In experiments on TlIO3 (R3m), the standard entropy is 176.6 J/(mol K) (298.15 K, evaluated thermochemical data). According to r2SCAN meta-GGA, thallous iodate (TlIO₃) (space group R3m, no. 160) has a 50 K vibrational entropy of 42.0 J/(mol K), a 100 K vibrational entropy of 84.5 J/(mol K), a 200 K vibrational entropy of 141.0 J/(mol K), a 298 K vibrational entropy of 180.5 J/(mol K), a 600 K vibrational entropy of 258.5 J/(mol K) and a 1000 K vibrational entropy of 319.5 J/(mol K). At the r2SCAN+U, harmonic level, LiIrMo₃O₈ (space group P6₃mc, no. 186) shows an ω_upper/ω_lower of the lowest-lying phonon gap (r2SCAN+U, 1 if none) of 1.17, a vibrational zero-point energy at the r2SCAN+U level of 78.7 meV atom⁻¹ and a phonon entropy at 298 K calculated with r²SCAN+U of 190 J/(mol K). At the r2SCAN meta-GGA level, Sr₂RuTaO₆ (space group Fm3̄m, no. 225) shows a hull distance of 20 meV atom⁻¹, a cohesion energy of 6.24 eV/atom, a DOS(E_F) of 0.32 per eV per atom, an unrenormalized Sommerfeld coefficient γ_0 of 7.6 mJ/(mol K²), a crystallographic density D_x of 7.27 g cm⁻³ and a formation enthalpy with spin-orbit coupling of -2.748 eV/atom. According to PBEsol+DMFT, Cu₂Co₈In₅Ga (space group I4/mmm, no. 139) has an electronic heat capacity coefficient of 79.63 mJ/(mol K²). According to r2SCAN meta-GGA, Pt2Ag3Au3 (space group Immm) has a hull distance of 35 meV atom⁻¹, a cohesion energy of 3.82 eV/atom, a DOS(E_F) of 0.37 per eV per atom, an unrenormalized Sommerfeld coefficient γ_0 of 6.96 mJ/(mol K²), a crystallographic density D_x of 16.18 g cm⁻³ and a formation enthalpy with spin-orbit coupling of -0.028 eV/atom. According to r2SCAN+U, Sr2MnHfO6 (space group I4/m) has a heat capacity at constant volume (50 K) of 35 J/(mol K), a heat capacity at constant volume (100 K) of 92 J/(mol K), a heat capacity at constant volume (200 K) of 163 J/(mol K), a heat capacity at constant volume (298 K) of 198 J/(mol K), a heat capacity at constant volume (600 K) of 233 J/(mol K) and a heat capacity at constant volume (1000 K) of 243 J/(mol K). At the PBEsol+DMFT level, Co₃Ni₄ (space group R3, no. 146) shows an electronic heat capacity coefficient of 128.87 mJ/(mol K²). At the PBEsol+DMFT level, VSn2TaTe7Se (space group Pm) (at 8 GPa) shows an electronic heat capacity coefficient of 13.78 mJ/(mol K²).